compound; space group; system; functional; remark; net magnetic moment μ [μB/atom]; experiment
Fe2S5SbSc; P-1; -; r2SCAN+rVV10; -; 0.01; -
cesium hexafluoroosmate(V); R-3m; -0.5% axial strain in the [1-100] direction; OFR2; -; 0.38; -
CaO4PdSc; C2/c; -; r²SCAN; -; 0.00; -
CaO6Ti2Y; Pc; -; r2SCAN+U; -; 0.10; -
CoCuInO4; Imma; -; r2SCAN+U; -; 0.00; -
Sb2Se4V; C2/m; -; r2SCAN+rVV10; -; 0.43; -
ThU4O10; C2; -; r2SCAN+U; -; 0.53; -
BiNi5Sc12; Immm; -; r²SCAN; the magnetic order is undecided; 0.09; -
MnCo3Ga4; P4/mmm; -; r²SCAN; -; 0.23; -
monoclinic lanthanum tantalate; P21/c; -; r2SCANh; -; 0.00; -
NbO4Si; I41/amd; -; r²SCAN; -; 0.00; -
RuPtAgAl; F-43m; -; MVS; -; 0.25; -
AuCoRu6; Pm-3; -; DFT-LDA; doubtful; 0.00; -
K4O12Pu3Tl; I4/m; -; r2SCAN+U; -; 0.25; -
As3EuNi5; Cmcm; -; r²SCAN; -; 0.00; saturation moment per atom 0.81 μB (orthorhombic LaCo5P3-type, in a saturating field, isothermal magnetisation)
Mn2InTiTe5; P3; -; r2SCAN+rVV10; the magnetic order is undecided; 0.24; -
CaMn2P2; I4/mmm; -; r²SCAN; -; 0.00; -
L12 GeMn3; Pm-3m; -; r2SCAN+SOC; -; 2.35; GeMn3 (D0_22, I4/mmm): saturation moment per atom 0.23 μB (298 K, composition Mn3.4Ge)
Cu4Ti3; I4/mmm; (001) plane strained biaxially by -2.4%; GGA-PBEsol; -; 0.05; -
P2RuZr; Pnma; -; r2SCAN+rVV10; -; 0.00; -
C3Nb3Pd4; Pbcm; -; r²SCAN; -; 0.00; -
Rb2Ni2US4; C2/m; -; r²SCAN; -; 0.00; -
Y4Mg3Cu; P4/mmm; -; r²SCAN; -; 0.00; -
GeB2Se5; P42/mcm; -; r2SCAN+rVV10; -; 0.00; -